First-principles data

Crystal & Symmetry & System & Theory & Remark & Result & measured \\
\hline
CoLa2SrBaTe2O12 & #146 & - & B3PW91 & - & highest spin moment of any atom 2.708 μB & - \\
CoLiCl3 & #36 & FM state & LDA & - & highest spin moment of any atom 2.316 μB & - \\
TiMnF6 & #2 & biaxially strained by -2% in the (010) plane & BLYP & - & highest spin moment of any atom 4.502 μB & - \\
ordered VS0.5Se1.5 & #25 & - & HSEsol & - & highest spin moment of any atom 1.310 μB & - \\
Mg3Mn3Se4Te2 & P3m1 & +2% biaxial strain in the (0001) plane & HSE06 & not the ground state & highest spin moment of any atom 4.625 μB; ΔE vs. the undeformed cell 5.490 meV per atom; mean in-plane normal stress in the tension-positive convention 1.518 GPa & - \\
OsK2RbO4 & #119 & (100) facet, 12.7 Å thick layer & HSE06 & - & highest spin moment of any atom 0.419 μB & - \\
BaLaFeNbO6 & I-4 & - & HSE06 & - & highest spin moment of any atom 3.823 μB & - \\
wolframite-type WNiO4 & - & biaxially strained by -1.5% in the (100) plane & r2SCAN+rVV10 & not the ground state & highest spin moment of any atom 1.686 μB & unstrained WNiO4 (P2/c): ordered moment 2.25 μB (single crystal, for Ni, single-crystal neutron diffraction) \\
FeCuBr2I2 & #1 & - & SCAN+rVV10 & - & highest spin moment of any atom 3.707 μB & - \\
GaPt12Mn3 & #123 & - & LDA & - & highest spin moment of any atom 3.614 μB & - \\
NiO & #166 & - & RS-DDH & - & highest spin moment of any atom 1.583 μB & ordered moment 2 μB (rhombohedral, for Ni, neutron diffraction) \\
MnLi2TeO6 & #5 & - & r2SCAN+rVV10 & - & highest spin moment of any atom 2.621 μB & - \\